Simulation summary

heidornite (Na2Ca3B5O8(SO4)2(OH)2Cl) by r²SCAN → u_rms(O) along a at 298 K 0.100 Å, O rms displacement from equilibrium along b, ⟨u_b²⟩^(1/2), at 298 K 0.108 Å, √⟨u_c²⟩ of O at 298 K 0.110 Å
Fddd Ag2SeO4(001) on P-3m1 ZrSe2(0001) by r2SCAN+rVV10 → work of interfacial separation 0.307 J/m2, shortest interfacial contact distance 2.93 Å, interface dipole (ID) 0.787 eV
ScTaC2 in R3m by GGA-PBEsol → DOS near E_F (about ±0.2 eV) 0.344 states/eV per atom, average band velocity magnitude at E_F 2.293 10⁵ m/s, ħω_p (directional average) 1.573 eV, unscreened plasma energy in the basal plane 1.530 eV, ω_p ∥ c 1.655 eV, mean ρ_0 × λ over crystal directions 33.52 10⁻¹⁶ Ω m²
calcium tetraborate in P2_1/c by r²SCAN → mean atomic volume 9.9 Å³/atom
rubidium mercury fluoride RbHg3F9 in P6/mmm by r²SCAN → E_form -1.59 eV atom⁻¹
tantalum phosphide TaP3 in Imm2 by r²SCAN → DOS(E_F) 0.091 per eV per atom
orthorhombic perovskite neodymium gallium oxide, 300 K by r²SCAN → κ_lat (a axis) 5.4 W/(m K), lattice thermal conductivity along the b axis 6.7 W/(m K), κ_ph ∥ c 7.1 W/(m K) [experiment: thermal conductivity = 5.9 W/(m K) (295 K, dc heated bar), thermal conductivity = 6.8 W/(m K) (295 K, dc heated bar)]
CsInPuSe3 in P21/m by r2SCAN+rVV10 → average net Bader charge per Cs atom 0.80 e, average net Bader charge per In atom 0.63 e, average net Bader charge per Pu atom 1.76 e, average net Bader charge per Se atom -1.07 e
CrSb2 in C2/c by r²SCAN → elastic stiffness C44 38.4 GPa, elastic stiffness C55 27.7 GPa, elastic stiffness C66 27.0 GPa, elastic stiffness C15 1.6 GPa, elastic stiffness C25 -5.3 GPa, elastic stiffness C35 2.6 GPa
ordered Cd0.125Zn0.875Se in F-43m by r2SCAN + SOC → spin-orbit splitting energy Δ_0 of the valence band 0.37 eV, SOC-induced valence-band spin splitting 0.00 meV, spin-splitting energy ΔE (CB) 0.00 meV
palladium(II) selenite in Pnma by r²SCAN → hull distance 20 meV per atom, cohesive energy per atom 3.69 eV atom⁻¹, ρ_calc 5.58 g/cc
InSb2Te in C2/m by r2SCAN+rVV10 → centroid of the occupied Sb 5p PDOS (E_F = 0) -3.16 eV, Te 5s orbital occupancy per atom 1.8, centroid of the occupied Te 5s PDOS (E_F = 0) -11.46 eV, Te 5p orbital occupancy per atom 4.2, centroid of the occupied Te 5p PDOS (E_F = 0) -3.11 eV